{"formula": "rhombohedral VMg₃I₈", "sg": "R3̄m, #166", "xc": "r2SCAN+U+rVV10", "energy above the hull (EAH) [meV atom⁻¹]": 1, "calculated density [g/cm^3]": 4.64, "ΔHf (incl. SOC) [eV/atom]": -1.092}
{"formula": "tetragonal Au₆AgGe", "sg": "P4/mmm, #123", "xc": "r²SCAN", "elastic stiffness constant C11 [GPa]": 137, "elastic stiffness constant C12 [GPa]": 130, "elastic stiffness constant C13 [GPa]": 126, "elastic stiffness constant C33 [GPa]": 139, "elastic stiffness constant C44 [GPa]": 8.3, "elastic stiffness constant C66 [GPa]": 14.0}
{"formula": "orthorhombic BiEuSr₂Na₃Sb₂", "sg": "Amm2, #38", "xc": "HSE", "computed band gap Eg [eV]": 1.15}
{"formula": "R-3c AlF3(01-12) on Fm-3m ZrO2(110)", "xc": "r2SCAN+rVV10 with HSE06 band edges", "valence-band offset (AlF₃ minus ZrO₂) [eV]": -7.62, "conduction-band offset (AlF₃ minus ZrO₂) [eV]": -1.87}
{"formula": "AlB2-type MoB₂", "experimental value": "a = 3.05 Å (AlB2 (C32) type, boron-deficient, near 70 at.% B, X-ray diffraction), density 7.78 g/cm³ (AlB2 type)", "xc": "r²SCAN", "lattice parameter a [angstrom]": 3.020, "length of lattice vector c [angstrom]": 3.325, "calculated density [g/cm^3]": 7.433, "mean nearest-neighbor separation [angstrom]": 1.966}
{"formula": "orthorhombic NiTaSi", "sg": "Pnma, #62", "xc": "r²SCAN", "N(EF) including spin-orbit coupling [per eV per atom]": 0.53, "cohesive energy with SOC [eV/atom]": 6.29}
{"formula": "trigonal RuCdLiF₆", "sg": "P3̄1c, #163", "xc": "r²SCAN", "Vzz at the Li nucleus [×10²¹ V/m²]": -0.032, "electric field gradient asymmetry η at the lithium nucleus": 0.00, "magnitude of the Li quadrupole coupling constant [MHz]": 0.031, "max. NQR freq. (Li) [MHz]": 0.015, "Vzz at the Cd nucleus [×10²¹ V/m²]": -1.49, "electric field gradient asymmetry η at the cadmium nucleus": 0.00}
{"formula": "cubic Zn₄Te₃Se", "sg": "P4̄3m, #215", "xc": "HSE", "computed band gap Eg [eV]": 2.09}
{"formula": "monoclinic HgMnF₂", "sg": "C2/m, #12", "xc": "PBEsol+DMFT", "largest lasting magnetic moment of any d shell in the paramagnetic regime [Bohr magnetons]": 4.923, "largest instantaneous d-shell magnetic moment [Bohr magnetons]": 4.931}
{"formula": "orthorhombic AgPt₃", "sg": "Cmmm, #65", "xc": "r²SCAN", "interband part of Im ε(ω) at a photon energy of 0.5 eV": 110, "interband part of Im ε(ω) at a photon energy of 0.75 eV": 61, "interband part of Im ε(ω) at a photon energy of 1 eV": 36, "interband part of Im ε(ω) at a photon energy of 1.25 eV": 26, "interband part of Im ε(ω) at a photon energy of 1.5 eV": 22, "interband part of Im ε(ω) at a photon energy of 2 eV": 16}
{"formula": "rhombohedral InPd₆Ba₂Sb", "sg": "R3̄m, #166", "case": "Sb-121 Mossbauer data", "xc": "r²SCAN", "Sb isomer shift relative to InSb [mm/s]": 2.61, "e²qQ for Sb [mm/s]": -3.96, "Vzz at the Sb nucleus [×10²¹ V/m²]": 9.02, "electric field gradient asymmetry η at the antimony nucleus": 0.00}
{"formula": "C2H8Cl2CuN4", "sg": "C2/c", "xc": "r2SCAN+rVV10", "shortest N–H distance [angstrom]": 1.03, "shortest C–H distance [angstrom]": 1.09, "nearest-neighbour N–N distance [angstrom]": 1.14, "shortest Cu–N distance [angstrom]": 1.99, "shortest Cu–Cl distance [angstrom]": 2.25}
{"formula": "tetragonal SnNi₁₂Ti₃", "sg": "P4/mmm, #123", "xc": "r²SCAN", "worst-axis resistivity scaling figure of merit ρ0 × λ [×10⁻¹⁶ Ω m²]": 116}
{"formula": "tetragonal Zn₄PtNi₁₅", "sg": "P4/mmm, #123", "xc": "r²SCAN", "shortest Ni–Zn distance [angstrom]": 2.48, "nearest-neighbour Ni–Ni distance [angstrom]": 2.49, "shortest Ni–Pt distance [angstrom]": 2.52}
{"formula": "Ta5Ga2C3", "sg": "R-3m", "xc": "r²SCAN", "K0 [GPa]": 230}
{"formula": "triclinic GaPt₄Rh₇", "sg": "P1̄, #2", "xc": "r²SCAN", "nearest-neighbour Rh–Rh distance [angstrom]": 2.63, "shortest Pt–Ga distance [angstrom]": 2.66, "shortest Rh–Pt distance [angstrom]": 2.67, "shortest Rh–Ga distance [angstrom]": 2.69, "nearest-neighbour Pt–Pt distance [angstrom]": 2.70}
{"formula": "tetragonal Al₂Ga₂Yb", "sg": "I4/mmm, #139", "xc": "revTPSS", "remark": "4f levels left out", "computed band gap Eg [eV]": 0.00}
{"formula": "MgCd3S4", "sg": "P-43m", "xc": "a thermal average over PBEsol's bands (fitted to HSE06's, with spin-orbit coupling)", "valence-band conductivity effective mass based on HSE06 bands [m_e]": 1.192}
{"formula": "monoclinic PdSeO₄", "sg": "C2/c, #15", "case": "Cl atom occupying an O lattice site, at (0.02, 0.23, 0.08), Wyckoff 8f", "xc": "DD-RSH-CAM", "(0/1+) thermodynamic transition level above the valence band edge [eV]": 1.07, "(0/1+) thermodynamic transition level below the conduction band edge [eV]": 4.52, "(1-/0) thermodynamic transition level above the valence band edge [eV]": 2.79, "(1-/0) thermodynamic transition level below the conduction band edge [eV]": 2.79}
{"formula": "monoclinic Cs₂NpO₁₀S₂", "sg": "P2₁/c, #14", "xc": "r²SCAN", "net magnetic moment μ [Bohr magnetons per atom]": 0.07}
{"formula": "tetragonal Be₄CsAs₃", "sg": "P4/mmm, #123", "case": "ε_[001] = -1.5%, uniaxial", "xc": "r²SCAN", "volume [Å^3/atom]": 18.7}
{"formula": "orthorhombic ZnPt₃Rh", "sg": "Cmcm, #63", "xc": "r²SCAN", "worst-axis resistivity scaling figure of merit ρ0 × λ [×10⁻¹⁶ Ω m²]": 25.2}
{"formula": "orthorhombic PdZnSr₂O₅", "sg": "Cmc2₁, #36", "case": "vacant O site, site 4a: 0 0.36 0.68", "xc": "r2SCAN with HSE06 band edges", "(0/1+) thermodynamic transition level above the valence band edge [eV]": 1.11, "(0/1+) thermodynamic transition level below the conduction band edge [eV]": 0.81}
{"formula": "C8H4ClNO2Te", "sg": "P21/c", "xc": "r2SCAN+rVV10", "Vzz at the N nucleus [×10²¹ V/m²]": -11.4, "electric field gradient asymmetry η at the nitrogen nucleus": 0.23, "magnitude of the N quadrupole coupling constant [MHz]": 5.64, "max. NQR freq. (N) [MHz]": 4.55, "Vzz at the Te nucleus [×10²¹ V/m²]": 81.6, "electric field gradient asymmetry η at the tellurium nucleus": 0.70}
{"formula": "tetragonal PbKRbBr₄", "sg": "I4mm, #107", "xc": "r2SCAN with spin–orbit coupling", "SOC-induced valence-band spin splitting [meV]": 4, "valence-band spin-splitting coefficient α [eV Å]": 0.25, "spin-orbit-induced spin splitting in the conduction band [meV]": 7, "spin-splitting coefficient αCB [eV Å]": 0.45}
{"formula": "monoclinic TaMg₂N₃", "sg": "C2/c, #15", "xc": "mTASK", "me* [m_e]": 0.63}
{"formula": "orthorhombic AuLaBaSeS₂", "sg": "Cmcm, #63", "case": "vacant La site, in the growth regime where the defect forms most readily", "xc": "r2SCAN+rVV10 with HSE06 band edges", "E_form (EF at midgap) [eV]": 1.19}
{"formula": "hexagonal Ga₅O₈H", "sg": "P6₃mc, #186", "xc": "r²SCAN", "powder d_eff [pm/V]": 0.26, "maximum SHG coefficient d for parallel pump and harmonic polarizations [pm/V]": 0.61, "Miller δ [pm/V]": 0.012}
{"formula": "rhombohedral SbAs", "sg": "R3̄m, #166", "experimental value": "SbAs (hexagonal, R-3m): density 6 g/cm³ (298 K)", "xc": "rev-vdW-DF2", "calculated density [g/cm^3]": 5.86, "DOS at the Fermi level [per eV per atom]": 0.17}
{"formula": "hexagonal CaSrP₂", "sg": "P6̄2m, #189", "case": "Si atom occupying a P lattice site, site multiplicity 2, Wyckoff letter e, coordinates 0 0 0.19", "xc": "r2SCAN+rVV10 with HSE06 band edges", "(0/1+) thermodynamic transition level above the valence band edge [eV]": 0.19, "(0/1+) thermodynamic transition level below the conduction band edge [eV]": 0.94, "(1-/0) thermodynamic transition level above the valence band edge [eV]": 0.61, "(1-/0) thermodynamic transition level below the conduction band edge [eV]": 0.52}
{"formula": "CuNi(CN)4", "sg": "Cmcm", "xc": "r2SCAN+rVV10", "average atomic basin volume of copper from Bader analysis [Å3]": 10.6, "average atomic basin volume of nickel from Bader analysis [Å3]": 10.9, "average atomic basin volume of carbon from Bader analysis [Å3]": 10.8, "average atomic basin volume of nitrogen from Bader analysis [Å3]": 19.1}
{"formula": "orthorhombic GaPd₂", "sg": "Pnma, #62", "experimental value": "a = 5.483, b = 4.056, c = 7.786 Å (295 K, diffraction, on the paper's own axes)", "xc": "r2SCAN0", "lattice parameter a [angstrom]": 5.567, "cell parameter along the b axis [angstrom]": 4.019, "length of lattice vector c [angstrom]": 7.739}